Computed values

r²SCAN+rVV10 shifted to the HSE06 gap predicts that C$_{15}$H$_{12}$N$_{4}$O in P$\bar{1}$, #2 has a refractive index at long wavelengths of 1.89, an electronic permittivity of 3.57, a refractive index at 589 nm of 1.97, a birefringence at long wavelengths of 0.526, a birefringence at 589 nm of 0.618 and a Abbe number of 14. r2SCAN predicts that PtCeH in Cmcm, #63 has a states at the Fermi level of 0.73 per eV per atom. r2SCAN predicts that In$_{6}$Ba$_{8}$O$_{17}$ in C2/m, #12 has a volume of 18 Å³/atom. r2SCAN predicts that Hf$_{2}$KCl$_{6}$ in P$\bar{3}$1m, #162 has a formation energy of -1.8 eV/atom. r²SCAN+rVV10 gives TlHgIBr2 in P21/m a nearest neighbours (Hg–Br) of 2.57 Å, a nearest neighbours (Hg–I) of 2.69 Å and a nearest neighbours (Tl–Br) of 3.23 Å. r²SCAN+rVV10 predicts that PaPb$_{2}$K$_{3}$Te$_{6}$ in C2/m, #12 has a mean Bader basin volume (K) of 22.7 Å³, a mean Bader basin volume (Pb) of 27.9 Å³, a mean Bader basin volume (Pa) of 22.5 Å³ and a mean Bader basin volume (Te) of 49.3 Å³. r2SCAN predicts that RuBO$_{3}$ in R$\bar{3}$c, #167 has a formation energy of -1.8 eV/atom. r2SCAN predicts that RuNi$_{2}$Ti in P4/mmm, #123 has an interband ε2 (3 eV) of 24 and an interband ε2 (5 eV) of 8.8. r2SCAN predicts that a (001)-oriented Pd$_{5}$Y$_{3}$ surface in Cmcm, #63 (YPd$_{3}$ termination above Pd) has a work function of 3.6 eV. r2SCAN predicts that Y$_{2}$O$_{2}$Te in Fddd, #70 has a field gradient Vzz (Y) of 12.6 ×10²¹ V/m², a field gradient's asymmetry (Y) of 0.66, a field gradient Vzz (O) of -1.33 ×10²¹ V/m², a field gradient's asymmetry (O) of 0.87, a quadrupole coupling size (O) of 0.823 MHz and a highest NQR line (O) of 0.222 MHz. r²SCAN+rVV10 shifted to the HSE06 gap predicts that C$_{2}$H$_{10}$MgN$_{8}$O$_{4}$ in P2$_{1}$/c, #14 has an onset of direct absorption at 1 per μm of 6.74 eV, a computed onset above band gap of 0.04 eV, an onset of direct absorption at 10 per μm of 6.95 eV, a direct absorption at 589 nm of 0.00 per μm and an efficiency of an ideal solar cell 0.5 μm thick by direct absorption of 0.0 %. PBEsol predicts that VPdPt in Pmmm has a density of states within about 0.4 eV of the Fermi level of 0.768 states/eV per atom. r2SCAN predicts that a (103)-oriented CdCu$_{2}$SiS$_{4}$ surface in I$\bar{4}$2m, #121 (Cu termination above S, from the bulk band edges) has a surface ionization energy of 5.3 eV. r2SCAN gives Mg$_{2}$Y in Fd$\bar{3}$m, #227 a formation energy of -0.1 eV/atom. Measurements on Mg2Y (P63/mmc) find a formation enthalpy of -42.61 kJ/mol (calorimetry). PBEsol predicts that PdSbAs in Pmn2$_{1}$, #31 (+1.6% biaxial strain in (001), no Poisson relaxation) (remark: without LO-TO splitting) has a highest zone-center phonon of 217 cm-1. r²SCAN+U+rVV10 gives MnNiI$_{4}$ in R$\bar{3}$m, #166 an elastic constant (C11) of 62.5 GPa, an elastic constant (C12) of 18.6 GPa, an elastic constant (C13) of 7.3 GPa, an elastic constant (C33) of 25.2 GPa, an elastic constant (C44) of 6.3 GPa and an elastic constant (C14) of -1.1 GPa. PBE0 gives a Ta$_\text{Hf}$-Al$_\text{Hf}$ pair in ordered Hf$_{0.5}$Zr$_{0.5}$O$_{2}$ in Pc, #7 (ordered alloy) a transition level above valence band (+1/0) of 1.28 eV, a transition level above valence band (0/-1) of 5.33 eV and a transition level above valence band (-1/-2) of 5.60 eV. rVV10 predicts that the neutral point defect S$_\text{i}$ in ZrHf$_{2}$S$_{4}$Se$_{2}$ in P3m1, #156 (36-atom simulation cell, with respect to the elemental phases) has a formation energy of 1.1 eV. r²SCAN+rVV10 predicts that PtTe2 in P-3m1 has a reflectance (450 nm) of 64 %, a reflectance (550 nm) of 65 %, a reflectance (633 nm) of 61 % and a reflectance (650 nm) of 61 %. r²SCAN+SOC predicts that NiTa3S6 in P6322 has an orbital moments (spins along c, Ni) of 0.064 μB and an orbital moments (spins along a, Ni) of 0.060 μB. r2SCAN predicts that NbScEu$_{2}$O$_{7}$ in Imma, #74 has an electrons per atom (filled shells, Nb 4d) of 2.5, a band centre from the valence band top (filled shells, Nb 4d) of -4.42 eV, an electrons per atom (filled shells, O 2p) of 4.9 and a band centre from the valence band top (filled shells, O 2p) of -2.63 eV. r²SCAN+U predicts that FeCa$_{4}$O$_{5}$ in C2/m, #12 has a mean field temperature of 58 K, a Curie Weiss temperature of -58 K, a magnon bandwidth of 7.5 meV, a fastest magnon speed of 5.2 km/s and a slowest magnon speed of 0.67 km/s. TM predicts that SnTi$_{4}$C$_{2}$Se in P$\bar{6}$m2, #187 (5 GPa) has a volume of 14 Å³/atom. PBEsol+SOC predicts that a neutral Ir-on-In antisite (7-fold site) in Ir3In7 in Im-3m (40-atom cell) (remark: doubtful) has a net spin moment of the cell of 0.299 μB, a largest spin moment on one atom of 0.055 μB and a largest orbital moment on one atom, in size of 0.009 μB.